Simulation summary

K2Pd3Te4 (P6_222) by HSE06 hybrid DFT -> calculated smallest direct gap 1.14 eV, calculated E_gap with SO coupling 0.96 eV, theoretical density 5.41 g/cm3, formation energy with respect to competing phases -35 meV atom⁻¹
C17H15BrO (P-1) by r2SCAN+rVV10 -> calculated smallest direct gap 2.21 eV
Li2CaBr4 (C2/m) by HSE06 hybrid DFT -> calculated smallest direct gap 5.90 eV
Rb2LiRhBr6 (P-3m1) by HSE06 hybrid DFT -> calculated smallest direct gap 2.89 eV, calculated E_gap with SO coupling 2.79 eV
RaHf(AsO4)2 (C2/m) by HSE06 hybrid DFT -> calculated smallest direct gap 6.07 eV, calculated E_gap with SO coupling 6.04 eV, calculated minimum direct band gap with spin-orbit coupling 6.07 eV
CaFeP2O7 (P-1) by HSE06 hybrid DFT -> calculated smallest direct gap 4.20 eV
rhombohedral GaMo4S8 by HSE06 hybrid DFT -> calculated smallest direct gap 1.10 eV
Cs2AgLaBr6 (Fm-3m) by HSE06 hybrid DFT -> calculated smallest direct gap 4.94 eV, calculated E_gap with SO coupling 4.57 eV, calculated minimum direct band gap with spin-orbit coupling 4.85 eV
Fe3Al2Si3 (P-1) by HSE06 hybrid DFT -> calculated smallest direct gap 1.16 eV, calculated E_gap with SO coupling 1.00 eV; vs expt.: band gap 0.18 eV (polycrystal, Arrhenius plot of resistivity)
SnGeVO6 (P4_2nm) by r2SCAN+U -> calculated smallest direct gap 1.71 eV, calculated E_gap with SO coupling 1.66 eV
CuCo2FeCr8S16 (R3m) by HSE06 hybrid DFT -> calculated smallest direct gap 1.36 eV
BiFe(AsO4)2 (I-4m2) by HSE06 hybrid DFT -> calculated smallest direct gap 1.62 eV, calculated E_gap with SO coupling 1.57 eV
La2(C4O4)(SO4)2·4H2O (P2_1/c) by HSE06 hybrid DFT -> calculated smallest direct gap 4.45 eV, calculated E_gap with SO coupling 4.46 eV
Ta4Rh5Sb5 (I-4) by HSE06 hybrid DFT -> calculated smallest direct gap 1.99 eV, calculated E_gap with SO coupling 1.51 eV, calculated minimum direct band gap with spin-orbit coupling 1.85 eV
LiMnO(PO4) (P-1) by HSE06 hybrid DFT -> calculated smallest direct gap 2.82 eV
LaSeF (P6_3/mmc) by HSE06 hybrid DFT -> calculated smallest direct gap 3.46 eV, calculated E_gap with SO coupling 2.94 eV, calculated minimum direct band gap with spin-orbit coupling 3.40 eV; vs expt.: LaSeF (P4/nmm): band gap 2.2 eV, band gap 2.3 eV (powder, diffuse reflectance)